DFT results

SrIn2Ga in Amm2 | r²SCAN | E above hull 102 meV atom⁻¹ | cohesive energy per atom 2.77 eV atom⁻¹ | electronic DOS g(EF) 0.33 per eV per atom | band value of the electronic specific heat coefficient 3.08 mJ/(mol K²) | ρ_calc 6.03 g/cc
Ta2Co3Ni3 in Pmmm | r²SCAN | E above hull 35 meV atom⁻¹ | cohesive energy per atom 5.70 eV atom⁻¹ | electronic DOS g(EF) 0.53 per eV per atom | band value of the electronic specific heat coefficient 9.92 mJ/(mol K²) | ρ_calc 12.53 g/cc | ΔHf (incl. SOC) -0.202 eV atom⁻¹
Ca3Pd2 in R-3 | r²SCAN | E above hull 0.0 meV atom⁻¹ | cohesive energy per atom 3.51 eV atom⁻¹ | electronic DOS g(EF) 0.37 per eV per atom | band value of the electronic specific heat coefficient 4.40 mJ/(mol K²) | ρ_calc 4.28 g/cc
sigma-phase Nb2Al | r²SCAN | E above hull 0.0 meV atom⁻¹ | cohesive energy per atom 5.83 eV atom⁻¹ | electronic DOS g(EF) 0.61 per eV per atom | band value of the electronic specific heat coefficient 4.32 mJ/(mol K²) | ρ_calc 6.89 g/cc [experiment: density 6.9 g/cm³]
Sr2Pt3Si in Pmm2 | r²SCAN | E above hull 105 meV atom⁻¹ | cohesive energy per atom 5.13 eV atom⁻¹ | electronic DOS g(EF) 0.39 per eV per atom | band value of the electronic specific heat coefficient 5.58 mJ/(mol K²) | ρ_calc 9.33 g/cc | ΔHf (incl. SOC) -0.879 eV atom⁻¹
La3Pt2Al9 in Immm | r²SCAN | E above hull 70 meV atom⁻¹ | cohesive energy per atom 4.69 eV atom⁻¹ | electronic DOS g(EF) 0.39 per eV per atom | band value of the electronic specific heat coefficient 12.9 mJ/(mol K²) | ρ_calc 6.10 g/cc | ΔHf (incl. SOC) -0.726 eV atom⁻¹
Ca2Mg3Zn3Ge3 in P-62m | r²SCAN | E above hull 19 meV atom⁻¹ | cohesive energy per atom 2.76 eV atom⁻¹ | electronic DOS g(EF) 0.22 per eV per atom | band value of the electronic specific heat coefficient 5.7 mJ/(mol K²) | ρ_calc 4.18 g/cc
Y6Al7 in R-3m | r²SCAN | E above hull 67 meV atom⁻¹ | cohesive energy per atom 4.27 eV atom⁻¹ | electronic DOS g(EF) 0.61 per eV per atom | band value of the electronic specific heat coefficient 18.7 mJ/(mol K²) | ρ_calc 4.10 g/cc
CrRh4Ga3 in R-3m | r²SCAN | E above hull 0.0 meV atom⁻¹ | cohesive energy per atom 4.85 eV atom⁻¹ | electronic DOS g(EF) 0.37 per eV per atom | band value of the electronic specific heat coefficient 7.04 mJ/(mol K²) | ρ_calc 10.26 g/cc
Ru2WGa in Fm-3m | r²SCAN | E above hull 83 meV atom⁻¹ | cohesive energy per atom 6.00 eV atom⁻¹ | electronic DOS g(EF) 0.96 per eV per atom | band value of the electronic specific heat coefficient 9.00 mJ/(mol K²) | ρ_calc 13.31 g/cc | ΔHf (incl. SOC) -0.150 eV atom⁻¹
HgInAsSe in R3m | r2SCAN+rVV10 | E above hull 24 meV atom⁻¹ | cohesive energy per atom 2.61 eV atom⁻¹ | electronic DOS g(EF) 0.002 per eV per atom | band value of the electronic specific heat coefficient 0.020 mJ/(mol K²) | ρ_calc 6.83 g/cc | ΔHf (incl. SOC) -0.327 eV atom⁻¹
CuAu5Zn6 in Immm | r²SCAN | E above hull 19 meV atom⁻¹ | cohesive energy per atom 2.68 eV atom⁻¹ | electronic DOS g(EF) 0.23 per eV per atom | band value of the electronic specific heat coefficient 6.4 mJ/(mol K²) | ρ_calc 13.16 g/cc | ΔHf (incl. SOC) -0.201 eV atom⁻¹
Nd3Pt2 in R-3 | r²SCAN (remark: 4f levels left out) | E above hull 10 meV atom⁻¹ | electronic DOS g(EF) 0.90 per eV per atom | band value of the electronic specific heat coefficient 10.60 mJ/(mol K²) | ρ_calc 10.31 g/cc | ΔHf (incl. SOC) -1.019 eV atom⁻¹
LiPt in P-6m2 | r²SCAN | E above hull 0.0 meV atom⁻¹ | cohesive energy per atom 4.27 eV atom⁻¹ | electronic DOS g(EF) 0.28 per eV per atom | band value of the electronic specific heat coefficient 1.34 mJ/(mol K²) | ρ_calc 12.34 g/cc | ΔHf (incl. SOC) -0.617 eV atom⁻¹
Cu4Ge in I4/m | r²SCAN | E above hull 20 meV atom⁻¹ | cohesive energy per atom 3.87 eV atom⁻¹ | electronic DOS g(EF) 0.25 per eV per atom | band value of the electronic specific heat coefficient 2.95 mJ/(mol K²) | ρ_calc 8.92 g/cc
Ba3Sr6Pt in R-3m | r²SCAN | E above hull 2 meV atom⁻¹ | cohesive energy per atom 2.50 eV atom⁻¹ | electronic DOS g(EF) 0.71 per eV per atom | band value of the electronic specific heat coefficient 16.7 mJ/(mol K²) | ρ_calc 3.42 g/cc | ΔHf (incl. SOC) -0.236 eV atom⁻¹
Sc2CoSi3 in Cm | r²SCAN | E above hull 121 meV atom⁻¹ | cohesive energy per atom 5.12 eV atom⁻¹ | electronic DOS g(EF) 0.55 per eV per atom | band value of the electronic specific heat coefficient 7.74 mJ/(mol K²) | ρ_calc 4.23 g/cc
La2PdZn7 in P-4m2 | r²SCAN | E above hull 31 meV atom⁻¹ | cohesive energy per atom 2.65 eV atom⁻¹ | electronic DOS g(EF) 0.62 per eV per atom | band value of the electronic specific heat coefficient 14.6 mJ/(mol K²) | ρ_calc 7.23 g/cc
Hf2AlBi3 in P-4m2 | r²SCAN | E above hull 77 meV atom⁻¹ | cohesive energy per atom 4.04 eV atom⁻¹ | electronic DOS g(EF) 0.40 per eV per atom | band value of the electronic specific heat coefficient 5.58 mJ/(mol K²) | ρ_calc 11.59 g/cc | ΔHf (incl. SOC) -0.165 eV atom⁻¹
SrAg2Al2 in I4/mmm | r²SCAN | E above hull 58 meV atom⁻¹ | cohesive energy per atom 3.18 eV atom⁻¹ | electronic DOS g(EF) 0.48 per eV per atom | band value of the electronic specific heat coefficient 5.70 mJ/(mol K²) | ρ_calc 5.32 g/cc
Sc3CoRu2 in P4/mmm | r²SCAN | E above hull 10 meV atom⁻¹ | cohesive energy per atom 5.38 eV atom⁻¹ | electronic DOS g(EF) 0.54 per eV per atom | band value of the electronic specific heat coefficient 7.62 mJ/(mol K²) | ρ_calc 6.82 g/cc
Pu7AsBr12 in R-3 | r2SCAN+U | E above hull 4 meV atom⁻¹ | electronic DOS g(EF) 0.60 per eV per atom | band value of the electronic specific heat coefficient 28.2 mJ/(mol K²) | ρ_calc 6.28 g/cc | DOS at the Fermi level (SOC included) 0.91 per eV per atom
Ni2Pt in P1 | r²SCAN | E above hull 20 meV atom⁻¹ | cohesive energy per atom 5.08 eV atom⁻¹ | electronic DOS g(EF) 0.86 per eV per atom | band value of the electronic specific heat coefficient 6.09 mJ/(mol K²) | ρ_calc 13.95 g/cc | ΔHf (incl. SOC) -0.079 eV atom⁻¹
Sc3Co2Si2 in Pbcm | r²SCAN | E above hull 42 meV atom⁻¹ | cohesive energy per atom 5.07 eV atom⁻¹ | electronic DOS g(EF) 0.66 per eV per atom | band value of the electronic specific heat coefficient 10.92 mJ/(mol K²) | ρ_calc 4.56 g/cc
La6SbAs3S2 in C2/m | r2SCAN+rVV10 | E above hull 28 meV atom⁻¹ | cohesive energy per atom 5.62 eV atom⁻¹ | electronic DOS g(EF) 0.32 per eV per atom | band value of the electronic specific heat coefficient 9.1 mJ/(mol K²) | ρ_calc 5.94 g/cc | ΔHf (incl. SOC) -1.992 eV atom⁻¹
ZrNi4B in P6/mmm | r²SCAN | E above hull 31 meV atom⁻¹ | cohesive energy per atom 5.52 eV atom⁻¹ | electronic DOS g(EF) 0.51 per eV per atom | band value of the electronic specific heat coefficient 7.20 mJ/(mol K²) | ρ_calc 8.13 g/cc
Ni5Pt in Cmmm | r²SCAN | E above hull 8 meV atom⁻¹ | cohesive energy per atom 4.88 eV atom⁻¹ | electronic DOS g(EF) 1.22 per eV per atom | band value of the electronic specific heat coefficient 17.28 mJ/(mol K²) | ρ_calc 11.82 g/cc | ΔHf (incl. SOC) -0.050 eV atom⁻¹
Ti13S24 in P-1 | r²SCAN | E above hull 0.0 meV atom⁻¹ | cohesive energy per atom 5.10 eV atom⁻¹ | electronic DOS g(EF) 0.40 per eV per atom | band value of the electronic specific heat coefficient 34.8 mJ/(mol K²) | ρ_calc 3.24 g/cc
RhPt12In3 in P4/mmm | r²SCAN | E above hull 10 meV atom⁻¹ | cohesive energy per atom 5.37 eV atom⁻¹ | electronic DOS g(EF) 0.81 per eV per atom | band value of the electronic specific heat coefficient 30.6 mJ/(mol K²) | ρ_calc 18.21 g/cc | ΔHf (incl. SOC) -0.297 eV atom⁻¹
La3Ga4Al7 in C2/m | r²SCAN | E above hull 33 meV atom⁻¹ | cohesive energy per atom 3.95 eV atom⁻¹ | electronic DOS g(EF) 0.26 per eV per atom | band value of the electronic specific heat coefficient 8.5 mJ/(mol K²) | ρ_calc 5.11 g/cc
RuTe2 in C2/m | r2SCAN+rVV10 | E above hull 147 meV atom⁻¹ | cohesive energy per atom 4.17 eV atom⁻¹ | electronic DOS g(EF) 0.26 per eV per atom | band value of the electronic specific heat coefficient 1.80 mJ/(mol K²) | ρ_calc 7.96 g/cc | ΔHf (incl. SOC) -0.260 eV atom⁻¹ [experiment: RuTe2 (Pa-3): formation enthalpy -121.1 kJ/mol (powder, 298.15 K, Knudsen effusion mass spectrometry at 860-1030 K); RuTe2 (pyrite, Pa-3): density 9.066 g/cm³]
MgFe3C in R-3m | r²SCAN | E above hull 127 meV atom⁻¹ | cohesive energy per atom 4.54 eV atom⁻¹ | electronic DOS g(EF) 0.32 per eV per atom | band value of the electronic specific heat coefficient 3.75 mJ/(mol K²) | ρ_calc 5.70 g/cc